Computed values

crystal; space group; case; functional; result; experimental value
C40 TiSi2; -; -; r²SCAN; "unscreened plasma frequency 5.02 eV; root-mean-square Fermi velocity 5.84 ×10⁵ m/s; resistivity–mean free path product (ρλ) 11.9 ×10⁻¹⁶ Ω m²; smallest principal plasma frequency 4.38 eV; ω_p,max 5.31 eV; best-axis ρλ 10.5 ×10⁻¹⁶ Ω m²"; TiSi2 (Fddd): plasma energy 4.2 eV (Drude fit to optical constants)
Sc4ZnSe2S; P2/m; -; r²SCAN; "unscreened plasma frequency 2.78 eV; root-mean-square Fermi velocity 4.12 ×10⁵ m/s; resistivity–mean free path product (ρλ) 27.5 ×10⁻¹⁶ Ω m²; smallest principal plasma frequency 2.47 eV; ω_p,max 2.97 eV; best-axis ρλ 24.5 ×10⁻¹⁶ Ω m²"; -
VHfLa2N5; Cmc21; (010) surface plane, top layer N, then N; r²SCAN; out-of-plane displacement of outer nitrogen atoms (positive away from the slab centre) -0.29 angstrom; -
ordered ZnGe0.5Si0.5N2; I-4; -; a hybrid's calculation of manganese's light (HSE06 ΔSCF on r2SCAN+U's structure, scaled to measurement); luminescence energy of divalent manganese 1.96 eV; -